DFT results

formula & symmetry & system & expt. & method & remark & result \\
\hline
tetragonal BaYPt & P4/nmm, tetragonal & - & - & r²SCAN & - & mean atomic volume 31 Å^3/atom \\
Ca3NiPd8 & R-3m & - & - & r²SCAN & - & mean Ca Bader volume 13.3 Å³; mean Ni Bader volume 14.8 Å³; mean Pd Bader volume 19.9 Å³ \\
SrPdH4 & Immm & - & - & r²SCAN & - & lowest q = 0 optical phonon frequency ν$_{opt}$ (minus sign if imaginary) 106.9 cm-1; average ε$_∞$ 4.928; orientationally averaged refractive index in the long-wavelength limit 2.220 \\
CaMg14Al & Amm2 & - & - & r²SCAN & - & Al quadrupolar coupling constant C$_Q$ (absolute value) 6.76 MHz; highest-frequency Al NQR line 2.03 MHz \\
Pd2S4U & I4_1/a, no. 88 & - & - & r²SCAN & - & E_above_hull 7 meV/atom; cohesive energy 4.68 eV atom⁻¹; density ρ 7.02 g/cm3; formation energy with SOC -1.037 eV atom⁻¹ \\
tetragonal TaNbCo$_4$Al$_6$ & I4/mmm, tetragonal & - & - & PET-OMAD-S (machine-learned potential) & - & lowest q = 0 optical phonon frequency ν$_{opt}$ (minus sign if imaginary) 119.7 cm-1 \\
tetragonal Sr$_2$ZnSn$_2$OS$_6$ & P$\bar{4}$2$_1$m, tetragonal & - & a = 9.664, c = 6.33 Å (tetragonal) & PBE0 & - & lattice constant a 9.712 angstrom; unit cell dimension c 6.373 angstrom \\
orthorhombic MgInBi & Pnma, orthorhombic & - & - & r²SCAN+rVV10 & metallic, and in good metals electrons carry most of the heat & Pugh's ratio B/G 4.48; longitudinal sound velocity 2.65 km s⁻¹; shear-wave speed c$_s$ 1.10 km s⁻¹; average sound velocity 1.24 km s⁻¹; characteristic Debye temperature Θ 122 K; κ$_L$,min 0.29 W/mK \\
(101) tetragonal Ga$_2$TeSe$_2$ surface & I4$_1$md, tetragonal & terminated by a half layer of Ga, with 3 Se beneath, from the bulk band edges & - & r²SCAN+rVV10 & - & conduction band minimum below the vacuum level 3.4 eV \\
SnP & Cm & - & - & r²SCAN & - & mean density of states in a window of roughly ±0.4 eV centred on E$_F$ 0.068 states/eV per atom \\
amorphous In80Si20 oxide & - & - & - & r²SCAN+rVV10 & a learned potential made the glass & density ρ 5.973 g/cm3; Young's modulus E 93.525 GPa; average cation coordination number 5.280; mean nearest-neighbour bond distance 2.072 angstrom; energy of formation ΔE$_f$ -2.039 eV atom⁻¹ \\
trigonal RbMgAsCl$_6$ & P312, trigonal & - & - & PET-OMAD-S (machine-learned potential) & - & mean atomic volume 29 Å^3/atom \\
triclinic C$_{14}$H$_{16}$F$_2$N$_2$O$_3$ & P$\bar{1}$, triclinic & - & - & r²SCAN+rVV10 shifted to the HSE06 gap & - & photon energy at which the direct absorption coefficient reaches 1 μm⁻¹ 4.50 eV; calculated onset–gap separation (E$_{onset}$ − E$_{gap}$) 0.05 eV; photon energy at which the direct absorption coefficient reaches 10 μm⁻¹ 4.55 eV; direct absorption coefficient at 589 nm 0.00 per μm; theoretical maximum power conversion efficiency of a 0.5 μm thick solar cell from direct absorption 0.0 % \\
orthorhombic Mn$_3$Ni$_2$Be$_{20}$Al$_5$ & Cmc2$_1$, orthorhombic & - & - & r²SCAN & - & maximum on-site magnetic moment 2.55 μ_B; saturation magnetic polarisation J$_s$ 0.00 T; Fermi-level spin polarization magnitude 0.00 %; energy by which FM order is favored over the best competing order -52 meV per magnetic atom \\
Y11Co4Ga9 & Cmmm & - & - & r²SCAN & - & Fermi-level density of states 0.48 per eV per atom \\
orthorhombic Sc$_2$SiSb & Cmcm, orthorhombic & - & - & r²SCAN & - & reflectance at a wavelength of 450 nm 44 %; reflectance at a wavelength of 550 nm 48 %; reflectance at a wavelength of 633 nm 45 %; reflectance at a wavelength of 650 nm 45 % \\
monoclinic Ca$_2$Rh$_2$Ga$_3$ & C2/m, monoclinic & - & - & r²SCAN & - & Rh–Ga nearest-neighbor distance 2.49 angstrom; Ca–Rh nearest-neighbor distance 2.89 angstrom \\
rhombohedral Zn$_2$TiGeO$_6$ & R3, rhombohedral & - & - & PBE0+SOC & - & calculated energy band gap 5.2 eV \\
ZrPtGe & Pnma & - & volume = 16.91 Å³/atom (295 K, diffraction) & PET-MAD-S 1.6 (machine-learned potential) & - & mean atomic volume 17 Å^3/atom \\
tetragonal La$_2$ZnGa$_3$Al$_4$ & P$\bar{4}$m2, tetragonal & - & - & r²SCAN & - & 4s orbital population per Ga atom (occupied states) 1.0; barycentre of the filled part of the Ga 4s band referenced to the Fermi energy -7.39 eV; 4p orbital population per Ga atom (occupied states) 2.4; barycentre of the filled part of the Ga 4p band referenced to the Fermi energy -3.46 eV; 3p orbital population per Al atom (occupied states) 2.1; barycentre of the filled part of the Al 3p band referenced to the Fermi energy -3.74 eV \\
Bi3O3S & R-3 & - & - & HSE06 + spin-orbit coupling & - & Seebeck coefficient at zero doping and T = 300 K 0 uV/K; Seebeck coefficient at zero doping and T = 600 K -1 uV/K; Seebeck coefficient at zero doping and T = 900 K 1 uV/K \\
tetragonal CaCuZn$_6$ & P4/mmm, tetragonal & - & - & r²SCAN & - & absorption cross section per unit volume of a small sphere in water from 400 to 700 nm 19 μm²/μm³; absorption cross section per unit volume of a small sphere in water from 700 to 1350 nm 1.8 μm²/μm³ \\
AlS6ScY2 & R3, no. 146 & - & - & r²SCAN & - & 4d orbital population per Y atom (occupied states) 1.6; 3d orbital population per Sc atom (occupied states) 1.6; 3p orbital population per Al atom (occupied states) 1.7; 3p orbital population per S atom (occupied states) 4.8; occupied S 3p band center relative to the valence band maximum -1.97 eV \\
rhombohedral Ni$_7$GeO$_{12}$ & R3, rhombohedral & - & - & r²SCAN+U & - & total magnetic moment per atom 0.4 μB/atom \\
tetragonal NiPtTeO$_6$ & P4$_2$nm, tetragonal & - & - & r²SCAN+U & - & bulk modulus B 213 GPa \\
hexagonal ScAuGe & P6$_3$mc, hexagonal & electrons & - & r²SCAN + spin-orbit coupling & The undoped crystal's own electrons and holes change the coefficient by 10 μV/K or more up to 10²¹ per cm³ at 300 K, up to 10²¹ at 600 K and up to 10²¹ at 900 K, and the second set's often at heavier doping and lower temperature too. Those values, of which some even have their sign reversed, hang on the overlap, and on giving electrons and holes the same relaxation time. r2SCAN can close a real gap. HSE06 gives these bands no gap & Seebeck coefficient (1e+18 cm⁻³ doping, 600 K) 4 uV/K; Seebeck coefficient (1e+19 cm⁻³ doping, 600 K) 3 uV/K; Seebeck coefficient (1e+20 cm⁻³ doping, 600 K) -3 uV/K; Seebeck coefficient (1e+21 cm⁻³ doping, 600 K) -47 uV/K \\
orthorhombic TmPt$_3$Si$_2$ & Imma, orthorhombic & - & - & r²SCAN & - & mean atomic volume 17 Å^3/atom \\
amorphous Co71Fe18B11 & - & - & - & r²SCAN & a learned potential made the glass & density ρ 8.363 g/cm3; mean coordination number 12.415; mean nearest-neighbour bond distance 2.470 angstrom; energy of formation ΔE$_f$ 0.046 eV atom⁻¹ \\
Cs2NaErF6 & Fm-3m & at 300 K & - & r²SCAN & - & 50% thermal conductivity accumulation frequency 35 cm-1; 90% thermal conductivity accumulation frequency 100 cm-1 \\
orthorhombic Rb$_2$LiNbSe$_4$ & Fddd, orthorhombic & - & - & r²SCAN+rVV10 & - & 4p orbital population per Rb atom (occupied states) 6.0; occupied Rb 4p band center relative to the valence band maximum -10.65 eV; 4d orbital population per Nb atom (occupied states) 4.0; 4p orbital population per Se atom (occupied states) 4.7; occupied Se 4p band center relative to the valence band maximum -1.71 eV \\
tetragonal ZnMnSnO$_4$ & P4$_1$22, tetragonal & - & - & r²SCAN+U & - & 1D u$_{rms}$(Zn) at 298 K 0.083 angstrom; 1D u$_{rms}$(Mn) at 298 K 0.079 angstrom; 1D u$_{rms}$(Sn) at 298 K 0.065 angstrom; 1D u$_{rms}$(O) at 298 K 0.079 angstrom \\
hexagonal SrAu$_6$Ga$_4$ & P$\bar{6}$m2, hexagonal & - & - & r²SCAN & - & elastic stiffness constant C$_{11}$ 145 GPa; elastic stiffness constant C$_{12}$ 98.7 GPa; elastic stiffness constant C$_{13}$ 77.1 GPa; elastic stiffness constant C$_{33}$ 127 GPa; elastic stiffness constant C$_{44}$ 16.7 GPa \\